[WC] AuGa2 [Fm-3m], +2.4% uniaxial strain along [001]: volume = 19.1 Å³ per atom [observed: unstrained AuGa2 (Fm-3m): volume = 18.57 Å³/atom (diffraction)]
[HSE06 hybrid DFT] tistarite (Ti₂O₃): density = 4.63 g/cm³ [observed: density = 4.6 g/cm³ (hexagonal, theoretical density)]
[r2SCAN meta-GGA] LiMg3Au4Ge4 [P-43m]: width of the clear window above the lowest plasmon = 0.00 eV, width of the hyperbolic range of photon energy = 0.00 eV, chroma C* = 53, lightness L* = 84, redness a* = -2, yellowness b* = 53
[r2SCAN meta-GGA] cadmium titanium tin oxide (Cd₂TiSnO₆) [R3, no. 146] (remark: doubtful: it includes the strain energy of another functional's geometry): energy of mixing from CdTiO3 and CdSnO3 in the R-3 structure = 25.06 meV/atom
[SevenNet-l3i5 (machine-learned potential)] Mo₂CSi [P6̄m2, no. 187]: lowest optical phonon at the zone centre (negative if imaginary) = 121.8 cm⁻¹
[r2SCAN meta-GGA] PdCs₂SbP [P2₁/m, no. 11]: net magnetic moment = 0.00 μB per atom
[r²SCAN+rVV10] platinum scandium chloride (PtSc₆Cl₁₀) [P1̄, no. 2]: formation energy = -2.18 eV per atom
[DFT-LDA] AlBNSb [R3m, no. 160]: volume = 14.2 Å³ per atom
[r²SCAN+D4] trigonal Ge₂Sb₂Te₅: density = 6.31 g/cm³ [observed: density = 6.35 g/cm³ (trigonal, single crystal, X-ray density)]
[PET-OMAD-S (machine-learned potential)] calcium cadmium arsenide (CaCd₂As₂) [P3̄m1, no. 164]: shear modulus (Hill average) = 29.61 GPa, Young's modulus (Hill average) = 75.05 GPa, elastic constant C11 = 107.3 GPa, elastic constant C12 = 41.61 GPa, elastic constant C13 = 29.77 GPa, elastic constant C33 = 76.85 GPa
[DFT (PBE)] Ir-Cu compound IrCu [P4/mmm, no. 123] (remark: without LO-TO splitting): highest zone-center phonon frequency = 237 cm⁻¹
[r²SCAN, from the Fermi surface] manganese iron aluminum carbide (Mn₃Fe₆Al₃C₂) [P4/mmm, no. 123]: mean plasma frequency = 2.19 eV